According to r2SCAN+rVV10, ordered Na$_{0.5}$Li$_{0.5}$ZnP (#186) has a lowest optical phonon frequency ω$_{opt}$(Γ) of 42 cm-1, a highest phonon frequency at Γ with the non-analytical term correction of 458 cm-1 and a mean wavenumber of the polar vibrational modes of 170 cm-1.
According to GGA-PBEsol, HfSnTe4 (I-4) has a formation energy of -0.19 eV per atom.
According to GGA-PBEsol, B2 AuMg (uniaxially strained by -2.4% along [001]) has a room-temperature resistivity of 5.7 μΩ-cm.
According to GGA-PBEsol, wurtzite AlN ((0001) biaxial strain, ε = -2%) has an aggregate compressional wave velocity V$_P$ of 10.78 km s⁻¹, a polycrystalline shear wave velocity of 6.032 km s⁻¹ and an elastic Debye temperature θ$_D$ of 923.2 K. When unstrained AlN (P63mc) is measured, the longitudinal speed of sound is 10.92 km/s (single crystal, average of measured single-crystal elastic constants) and the transverse speed of sound is 6.27 km/s (typical polycrystalline ceramic, density 3.23 g/cm3). When unstrained AlN (wurtzite, P63mc) is measured, the Debye temperature is 1150 K.